Simulation summary

When Ge1 Li1 Mg1 (space group F-43m) is calculated with r2SCAN, the ratio of the two largest principal plasma energies (smaller/larger) is 1. We ran PBE on NaLiTaNbO6 (space group C2) and found that its V/N is 13.3 Å^3/atom. When Al1 Re1 Si1 (space group Cmcm) is calculated with r2SCAN, the calculated density is 9.93 g/cm³, the energy relative to competing phases is 50 meV/atom and the cohesive energy E_c is 5.74 eV/atom. We ran PBEsol on fcc iridium (+2.25% shear strain between [001] and [110]) and found that its average distance from each atom to its closest neighbor is 2.687 Å, its shortest Ir nearest-neighbour distance is 2.687 Å and its largest Ir–ligand distance in the first coordination shell is 2.730 Å. When fluorite-type lanthanum dihydride (space group Fm-3m) is calculated with r2SCAN, the V/N is 15.2 Å^3/atom. Measurements on it find a volume of 15.17 Å³/atom (diffraction). We ran PET-OMat-S (machine-learned potential) on Ge1 Mo1 Si1 (space group Fdd2) and found that its lowest optical-branch frequency at the BZ center (negative for an imaginary mode) is 121.0 cm⁻¹. We ran r2SCAN on RbF (space group Pm-3m) and found that its centroid of the occupied Rb p-projected density of states is -7.81 eV and its energy gap from the top of the Rb p band up to the bottom of the F p band is 6.40 eV. When Co1 O6 Sr2 Ti1 (space group Fm-3m) is calculated with r2SCAN+U, the E_f is -2.66 eV/atom. When H6 Li1 Pd1 Sr2 (space group P4/mmm) is calculated with r2SCAN, the net magnetization is 0.00 μB/atom. We ran PBEsol on Si2 Sn1 (space group P3m1) and found that its V/N is 24.5 Å^3/atom. When Cs2HfCl6 (space group P-3m1) is calculated with r2SCAN, the E_f is -2.34 eV/atom. We ran PBEsol on YPt2 (space group Fd-3m) and found that its net magnetization is 0.00 μB/atom. We ran PBEsol on iron diarsenide (space group Pnnm) (at 5 GPa) and found that its lowest optical-branch frequency at the BZ center (negative for an imaginary mode) is 131.4 cm⁻¹, its average κ_L at 300 K is 45.57 W/m-K and its directionally averaged lattice thermal conductivity at 300 K without isotope scattering is 45.86 W/m-K. We ran HSE06 on BiNbO4 (space group I41/amd) and found that its theoretical direct band gap is 4.33 eV. Experiment gives BiNbO4 (P-1) a band gap of 3.36 eV (powder, diffuse reflectance). We ran r2SCAN+rVV10 on YSbTe (space group P4/nmm) and found that its spectral bandwidth of optical hyperbolicity is 0.72 eV, its chroma C* is 10, its L* is 64, its color coordinate a* is 5, its CIELAB b* is -9 and its smallest principal plasma frequency ħω_p is 0.80 eV. We ran strained cells' stresses (r2SCAN) on In1 O6 Sb1 Ti1 (space group P42nm) (temperature: 300, bands: hse06, carriers: holes, doping: 19) and found that its longitudinal modulus C_L as entered in AMSET is 336 GPa. We ran PBE on Sr3(AsO4)2 (space group R-3m) and found that its theoretical direct band gap is 2.05 eV. When Au2 In1 La2 Sb1 (space group I-42d) is calculated with PBE, the V/N is 28.8 Å^3/atom. We ran r2SCAN+U on Co1 Lu4 Mn1 O8 (space group P2/m) and found that its theoretical direct band gap is 1.46 eV. When B2 Ba1 O6 Si1 (space group P21/c) is calculated with r2SCAN, the calculated density is 4.16 g/cm³ and the cohesive energy E_c is 6.56 eV/atom. When B1 Pt2 Tc2 (space group P3m1) is calculated with r2SCANh, the net magnetization is 0.11 μB/atom. We ran r2SCAN+rVV10 on the (0001) facet of Mo1 Pb2 (space group P6422) (12.6 Å film) (remark: doubtful: the cell's symmetry or starting geometry may have kept it from a lower structure) and found that its work function Φ is 4.14 eV. When Li1 O6 V3 (space group Pnnm) (double counting: fixed, kelvin: 600) is calculated with PBEsol+DMFT at 600 K with a fixed double counting, the magnetic-ion PDOS normalized to the total DOS at the poorer DMFT gap edge (0 when the gap is absent or determined by a wide band) is 0.0 %. When Ba1 I1 Sb1 Sr1 (space group R3m) is calculated with HSE06, the theoretical direct band gap is 1.87 eV.